DFT results

We ran SOGGA on monoclinic Ba3Mg2As4 (space group C2/m) (remark: without LO-TO splitting) and found that its highest optical phonon frequency at Γ is 269 cm^-1. We ran r2SCAN on cubic GaAl3As4 (space group P-43m) (+1.5% biaxial strain in the (001) plane) (remark: without LO-TO splitting) and found that its highest optical phonon frequency at Γ is 376 cm^-1. We ran r2SCAN on orthorhombic RbF·H2O (space group Pnma) (remark: without LO-TO splitting) and found that its highest optical phonon frequency at Γ is 3327 cm^-1. When rhombohedral Ba2GaAl (space group R3m) (+1.5% biaxial strain in the (0001) plane) is calculated with HSE06 (remark: without LO-TO splitting), the highest optical phonon frequency at Γ is 285 cm^-1. We ran SevenNet-l3i5 (machine-learned potential) on rhombohedral CaBi2SnO6 (space group R3) (remark: without LO-TO splitting) and found that its highest optical phonon frequency at Γ is 572 cm^-1. When tetragonal Pt5PbGe (space group P4/mmm) is calculated with LDA (remark: without LO-TO splitting), the highest optical phonon frequency at Γ is 256 cm^-1. We ran PBEsol on orthorhombic Ti3GaC (space group Cmcm) (-2.4% uniaxial strain along [001]) (remark: without LO-TO splitting) and found that its highest optical phonon frequency at Γ is 665 cm^-1. We ran r2SCAN on LaYCN2O2 (space group P3m1) (at 20 GPa) (remark: without LO-TO splitting) and found that its highest optical phonon frequency at Γ is 2236 cm^-1. We ran r2SCAN on trigonal Ca9Ge3N2 (space group P-3m1) (remark: has imaginary modes; without LO-TO splitting) and found that its highest optical phonon frequency at Γ is 467 cm^-1. When ZnAs (space group Pbca) is calculated with r2SCAN (remark: without LO-TO splitting), the highest optical phonon frequency at Γ is 260 cm^-1. We ran r2SCAN on triclinic Al17O21N3 (space group P1) (remark: without LO-TO splitting) and found that its highest optical phonon frequency at Γ is 924 cm^-1. We ran r2SCAN0 on cubic KY3F10 (remark: without LO-TO splitting) and found that its highest optical phonon frequency at Γ is 510 cm^-1. We ran SevenNet-0+D3(BJ) (machine-learned potential) on rhombohedral HgIn4P4S (space group R3m) (remark: without LO-TO splitting) and found that its highest optical phonon frequency at Γ is 339 cm^-1. We ran PBEsol+U on tetragonal CaCuF4 (space group I4/mcm) (remark: without LO-TO splitting) and found that its highest optical phonon frequency at Γ is 498 cm^-1. We ran r2SCAN on hexagonal TiNbC2 (space group P-6m2) (remark: without LO-TO splitting) and found that its highest optical phonon frequency at Γ is 658 cm^-1. When orthorhombic CaSnBi2O8 (space group Cmmm) is calculated with SevenNet-l3i5+D3(BJ) (machine-learned potential) (remark: without LO-TO splitting), the highest optical phonon frequency at Γ is 644 cm^-1. We ran MACE-MPA-0 (machine-learned potential) on tetragonal In4AlP3As2 (space group I-4m2) (remark: without LO-TO splitting) and found that its highest optical phonon frequency at Γ is 326 cm^-1. We ran r2SCAN on tetragonal KHF2 (remark: without LO-TO splitting) and found that its highest optical phonon frequency at Γ is 1369 cm^-1. Experiment gives it a highest zone-centre phonon of 1450 cm⁻¹ (infrared absorption between 90 and 293 K). We ran PBEsol on trigonal In2Ga2PSb3 (space group P3m1) (+1.6% uniaxial strain along [0001], other dimensions held) (remark: without LO-TO splitting) and found that its highest optical phonon frequency at Γ is 296 cm^-1. When SrCaSnP2 (space group Cmc21) is calculated with PET-MAD-S 1.6 (machine-learned potential) (remark: without LO-TO splitting), the highest optical phonon frequency at Γ is 281 cm^-1. When monoclinic RbTlIn2Cl4 (space group P2/m) is calculated with PET-OMAD-S (machine-learned potential) (remark: without LO-TO splitting), the highest optical phonon frequency at Γ is 146 cm^-1. When hexagonal SrGaGe (space group P63/mmc) is calculated with r2SCAN (remark: without LO-TO splitting), the highest optical phonon frequency at Γ is 239 cm^-1. When tetragonal NaBeAs (space group P4/nmm) is calculated with PBEsol+D3(BJ) (remark: without LO-TO splitting), the highest optical phonon frequency at Γ is 554 cm^-1. When trigonal LuAl2Si2 (space group P-3m1) (+0.8% biaxial strain in the (0001) plane) is calculated with HSE06 (remark: without LO-TO splitting), the highest optical phonon frequency at Γ is 382 cm^-1. We ran MACE-MPA-0 (machine-learned potential) on Sr2HgAsSb (space group Cmc21) (remark: without LO-TO splitting) and found that its highest optical phonon frequency at Γ is 150 cm^-1. We ran Stillinger-Weber (force field) on rhombohedral CdHg3Zn3S7 (space group R3m) (remark: without LO-TO splitting) and found that its highest optical phonon frequency at Γ is 448 cm^-1. We ran PBEsol on cubic ScZrRuCu (space group F-43m) (remark: without LO-TO splitting) and found that its highest optical phonon frequency at Γ is 242 cm^-1. We ran HSE06 on rhombohedral TaZrCrMo3 (space group R3m) (on the lattice of HfZrCrMo3) (remark: without LO-TO splitting) and found that its highest optical phonon frequency at Γ is 335 cm^-1. We ran SevenNet-0 (machine-learned potential) on tetragonal Cu4MnTe4 (space group I-42m) (remark: without LO-TO splitting) and found that its highest optical phonon frequency at Γ is 185 cm^-1. We ran r2SCAN+U on CaFeO2 (space group P-421m) (remark: without LO-TO splitting) and found that its highest optical phonon frequency at Γ is 645 cm^-1. We ran PBEsol on trigonal MgZnO2 (space group P-3m1) (at 5 GPa) (remark: without LO-TO splitting) and found that its highest optical phonon frequency at Γ is 666 cm^-1. When tetragonal In2GaPSb2 (space group I-4m2) is calculated with MACE-MPA-0 (machine-learned potential) (remark: without LO-TO splitting), the highest optical phonon frequency at Γ is 283 cm^-1.